NbCoGe (Pnma, no. 62) by PBEsol → volume 13.7 Å3/atom
ordered GeAs0.5P0.5 (Amm2, no. 38), (1+1) SL by SOGGA → volume 18.3 Å3/atom
beta-VO(SO4) by r2SCAN+U → volume 11.8 Å3/atom; vs experimental value: volume = 11.70 Å³/atom (292 K, diffraction)
NaYSi2O6 (C2/c, no. 15) by r2SCAN → volume 12.3 Å3/atom